Simulation summary

With PBEsol with the coupling to phonons, we obtain for La2Ni2In [Cmmm] an electronic specific heat coefficient γ of 12.63 mJ/(mol K²). Experiment gives La2Ni2In (P4/mbm) a Sommerfeld coefficient of 13 mJ/(mol K²) (from 1 to 4 K, from the heat capacity, on single crystals).
Calculations on AlB2-type scandium diboride with PBEsol with the coupling to phonons yield an electronic specific heat coefficient γ of 2.97 mJ/(mol K²). Measurements on ScB2 (P6/mmm) find a Sommerfeld coefficient of 2.199 mJ/(mol K²).
Calculations on LaRu₂P₂ [I4/mmm] with PBEsol with the coupling to phonons yield an electronic specific heat coefficient γ of 9.27 mJ/(mol K²). As measured, LaRu2P2 (I4/mmm) has a Sommerfeld coefficient of 11.5 mJ/(mol K²) (by heat capacity, on single crystals).
With PBEsol with the coupling to phonons, we obtain for tetragonal PdBi₂ an electronic specific heat coefficient γ of 5.56 mJ/(mol K²). Experiment gives it a Sommerfeld coefficient of 7.38 mJ/(mol K²) (at a low temperature, by relaxation calorimetry, on a single crystal).
With PBEsol with the coupling to phonons, we obtain for Ca₂InN [Cmcm] an electronic specific heat coefficient γ of 5.09 mJ/(mol K²). Measurements on it find a Sommerfeld coefficient of 4.24 mJ/(mol K²) (below 1.2 K, from the heat capacity, on a polycrystal).
With PBEsol with the coupling to phonons, we obtain for pyrite-type platinum dibismuthide [Pa3̄] an electronic specific heat coefficient γ of 2.60 mJ/(mol K²). Experiment gives PtBi2 (Pa-3) a Sommerfeld coefficient of 2.001 mJ/(mol K²) (by relaxation calorimetry, on a single crystal).
Calculations on lanthanum bismuthide [Fm3̄m] with PBEsol with the coupling to phonons yield an electronic specific heat coefficient γ of 0.70 mJ/(mol K²). Measurements on it find a Sommerfeld coefficient of 0.95 mJ/(mol K²) (NaCl type).
With PBEsol with the coupling to phonons, we obtain for La2C3 [C2/m] an electronic specific heat coefficient γ of 9.68 mJ/(mol K²). Experiment gives La2C3 (Pu2C3 type, I-43d) a Sommerfeld coefficient of 10.6 mJ/(mol K²).
With PBEsol with the coupling to phonons, we obtain for BaRh₂P₂ [I4/mmm] an electronic specific heat coefficient γ of 10.70 mJ/(mol K²). When it is measured, the Sommerfeld coefficient is 9.2 mJ/(mol K²) (from 0.5 to 1.0 K, by heat capacity, on single crystals).
Calculations on fluorite-type AuGa₂ with PBEsol with the coupling to phonons yield an electronic specific heat coefficient γ of 3.26 mJ/(mol K²). Measurements on it find a Sommerfeld coefficient of 2.7 mJ/(mol K²) (CaF2 type, low-temperature calorimetry).
With PBEsol with the coupling to phonons, we obtain for Ti3AlC2 [P63/mmc] an electronic specific heat coefficient γ of 5.32 mJ/(mol K²). In experiments on it, the Sommerfeld coefficient is 4.5 mJ/(mol K²) (MAX phase, low-temperature heat capacity).
Calculations on CaCu5-type LaCu5 [P6/mmm] with PBEsol with the coupling to phonons yield an electronic specific heat coefficient γ of 12.41 mJ/(mol K²). In the lab, LaCu5 (P6/mmm) shows a Sommerfeld coefficient of 14.4 mJ/(mol K²) (Haucke compound, polycrystal, low-temperature calorimetry).